Simulation summary

tetragonal V2La2Sr5O11 (space group I4/mmm)
functional: r2SCAN+U
formation energy from the elements: -3.14 eV atom⁻¹

rhombohedral LuKSe2 (space group R-3m)
functional: r²SCAN
formation energy from the elements: -1.99 eV atom⁻¹

Ag2HgI4 (space group P-42m)
functional: r2SCAN+rVV10
formation energy from the elements: -0.29 eV atom⁻¹

ilmenite-type MnZnO3
functional: r2SCAN+U
formation energy from the elements: -1.82 eV atom⁻¹

cubic Co5Ti3 (space group Im-3m)
functional: r²SCAN
remark: doubtful: it includes the strain energy of another functional's geometry
formation energy from the elements: -0.24 eV atom⁻¹

tetragonal AlCu2RuSi (space group I4mm)
functional: r²SCAN
formation energy from the elements: -0.39 eV atom⁻¹

monoclinic NbTaAs4 (space group Cm)
functional: r2SCAN+rVV10
remark: doubtful: it includes the strain energy of another functional's geometry
formation energy from the elements: -0.59 eV atom⁻¹

tetragonal GaAl2P2As (space group I-4m2)
functional: PET-MAD-S 1.6 (machine-learned potential)
formation energy from the elements: -0.62 eV atom⁻¹

monoclinic PdFeF5 (space group P2_1/c)
functional: r²SCAN
formation energy from the elements: -2.07 eV atom⁻¹

PbSbO2I (space group I4mm)
functional: optB86b-vdW
formation energy from the elements: -1.15 eV atom⁻¹

rhombohedral Ni3WSi4 (space group R3)
functional: r²SCAN
formation energy from the elements: -0.30 eV atom⁻¹

monoclinic VPt4Si3 (space group Pm)
functional: revTPSS
remark: doubtful: it includes the strain energy of another functional's geometry
formation energy from the elements: -0.52 eV atom⁻¹

triclinic Sn4Hg6Na3F23 (space group P1)
functional: r²SCAN
formation energy from the elements: -2.32 eV atom⁻¹

monoclinic Pb2TlKS3 (space group P2_1/m)
functional: r2SCAN+rVV10
formation energy from the elements: -0.73 eV atom⁻¹

Heusler InCu2Y (space group Fm-3m)
functional: r²SCAN
formation energy from the elements: -0.36 eV atom⁻¹

tetragonal LiSi (space group P4/mmm)
functional: r²SCAN
formation energy from the elements: -0.14 eV atom⁻¹
experiment: LiSi (I41/a): formation enthalpy -37 kJ/mol (at 298 K, from hydrogen sorption equilibria)

orthorhombic Mn2Ca5O7 (space group Immm)
functional: r2SCAN+U
formation energy from the elements: -2.90 eV atom⁻¹

vacancy-ordered double perovskite Cs2SnCl6 (space group Fm-3m)
functional: PET-OMat-S (machine-learned potential)
formation energy from the elements: -1.72 eV atom⁻¹

orthorhombic Cu2BaSiS4 (space group I222)
functional: r2SCAN+rVV10
formation energy from the elements: -1.06 eV atom⁻¹

cubic HgTlF3 (space group Pm-3m)
functional: GGA-PBE
formation energy from the elements: -1.53 eV atom⁻¹

orthorhombic AuNaGe (space group Imm2)
functional: GGA-PBE
formation energy from the elements: -0.31 eV atom⁻¹

orthorhombic AlGaN2 (space group Pmc2_1)
functional: GGA-PBE
formation energy from the elements: -0.90 eV atom⁻¹

rhombohedral Li2BrCl (space group R-3m)
functional: r2SCAN+D4
formation energy from the elements: -1.92 eV atom⁻¹

AlCl3-type CrCl3
functional: r2SCAN+U
formation energy from the elements: -1.42 eV atom⁻¹
experiment: formation enthalpy -560 kJ/mol (monoclinic)